Computed values

Task: estimate the CAM-B3LYP result for CdHg5S2Se4 (space group #1).
Answer: computed smallest valence-to-conduction band gap at the same k-point 2.467 eV

Task: estimate the r2SCAN+D3(BJ) result for C6H16O14 (space group #2).
Answer: computed smallest valence-to-conduction band gap at the same k-point 5.899 eV

Task: estimate the r2SCAN+D3(BJ) result for epsilon-InSe.
Answer: computed smallest valence-to-conduction band gap at the same k-point 0.821 eV
Experiment gives it a band gap of 1.31 eV (4 K, near-band-edge photoluminescence peak).

Task: estimate the HSE12+SOC result for BaSrLa2Se6 (space group Cm).
Answer: computed smallest valence-to-conduction band gap at the same k-point 3.392 eV

Q: What does LDA give for BiPO2F6 (space group #2) (lattice parameters set to SbPO2F6 values)?
A: The computed smallest valence-to-conduction band gap at the same k-point is 2.650 eV.

Task: estimate the HSE06 result for ZnZrF6 (space group #148) (+0.8% axial strain in the [0001] direction).
Answer: computed smallest valence-to-conduction band gap at the same k-point 8.776 eV

Task: estimate the HSE06 result for CsAs4N3O6 (space group #191).
Answer: computed smallest valence-to-conduction band gap at the same k-point 4.472 eV and hole effective mass (harmonic mean over directions) 2.177 m_0

Q: What does PBEsol+D3 give for NaBrF2 (space group #166)?
A: The computed smallest valence-to-conduction band gap at the same k-point is 1.426 eV.

Q: What does MS-B86bl give for Ca2CdSbBi (space group #36)?
A: The computed smallest valence-to-conduction band gap at the same k-point is 0.211 eV.

Q: What does LDA give for LiCuGeSe3 (space group #1)?
A: The computed smallest valence-to-conduction band gap at the same k-point is 0.237 eV.

Task: estimate the sX-LDA result for Te2O2I7Br (space group #1).
Answer: computed smallest valence-to-conduction band gap at the same k-point 2.079 eV

Task: estimate the LDA (VWN) result for SbInO3 (space group #8).
Answer: computed smallest valence-to-conduction band gap at the same k-point 3.205 eV

Task: estimate the HSE06+D3(BJ) result for Y3InTe6 (space group #160) (lattice parameters set to Bi3InTe6 values).
Answer: computed smallest valence-to-conduction band gap at the same k-point 1.552 eV

Task: estimate the HSE06 result for the (11-20) surface plane of CdZn4Se4Te (space group #160) (4.1-Å-thick slab).
Answer: computed smallest valence-to-conduction band gap at the same k-point 3.233 eV

Q: What does DD-r2SCANH give for C3BrN (space group #11) (1 GPa)?
A: The computed smallest valence-to-conduction band gap at the same k-point is 6.041 eV.

Q: What does HSE06 give for Bi2WO6 (space group #41) (4 GPa)?
A: The computed smallest valence-to-conduction band gap at the same k-point is 2.982 eV.

Task: estimate the RS-DDH result for In2Al3As3P2 (space group #160) (+1% biaxial strain parallel to (0001), zero out-of-plane strain).
Answer: computed smallest valence-to-conduction band gap at the same k-point 1.930 eV

Task: estimate the HSE06 result for SrS2 (space group #15).
Answer: computed smallest valence-to-conduction band gap at the same k-point 2.552 eV

Task: estimate the PBEsol result for defect chalcopyrite CdAl2Te4 (space group #82).
Answer: computed smallest valence-to-conduction band gap at the same k-point 1.712 eV

Task: estimate the TASK result for scheelite CaWO4.
Answer: computed smallest valence-to-conduction band gap at the same k-point 5.163 eV

Q: What does r²SCAN give for Mg2Hg3S4Te (space group R3m) (remark: doubtful: the gap is so narrow that the bands may be crossed or inverted)?
A: The computed smallest valence-to-conduction band gap at the same k-point is 0.017 eV.

Task: estimate the HSE06 result for Cd3Hg2ZnTe6 (space group Cm) (+3% biaxial strain in the (001) plane).
Answer: computed smallest valence-to-conduction band gap at the same k-point 0.711 eV

Task: estimate the MS0 result for CaSiN2 (space group #122).
Answer: computed smallest valence-to-conduction band gap at the same k-point 4.809 eV
Experiment gives CaSiN2 (orthorhombic, Pbca) an optical gap of 4.16 eV (powder, diffuse reflection spectrum).

Q: What does HISS give for CdSeO4 (space group Cmcm)?
A: The computed smallest valence-to-conduction band gap at the same k-point is 5.593 eV.

Task: estimate the HSE03 result for Mg2ZnO3 (space group I4/mmm).
Answer: computed smallest valence-to-conduction band gap at the same k-point 4.920 eV

Task: estimate the HSE06 result for Au2CaGeSe2Te2 (space group #5) (lattice parameters set to Au2CaSiSe2Te2 values).
Answer: computed smallest valence-to-conduction band gap at the same k-point 0.216 eV

Task: estimate the PBE0 result for In5Sb3Se3 (space group #25).
Answer: computed smallest valence-to-conduction band gap at the same k-point 1.140 eV

Task: estimate the PBEsol0 result for ZrS2 (space group #166).
Answer: computed smallest valence-to-conduction band gap at the same k-point 3.046 eV

Task: estimate the HSE06 result for Ba2ZrS2Se2 (space group #139).
Answer: computed smallest valence-to-conduction band gap at the same k-point 1.207 eV

Task: estimate the B1WC result for BaGe2As2 (space group #105) (+4.5% shear deformation between [001] and [100]).
Answer: computed smallest valence-to-conduction band gap at the same k-point 1.074 eV

Q: What does PBEsol give for Pb4Cd2S3Se3 (space group #12) (+1.5% axial strain in the [010] direction)?
A: The computed smallest valence-to-conduction band gap at the same k-point is 0.403 eV.

Q: What does RS-DDH give for RbMgSbI6 (space group #149) (8 GPa)?
A: The computed smallest valence-to-conduction band gap at the same k-point is 3.040 eV.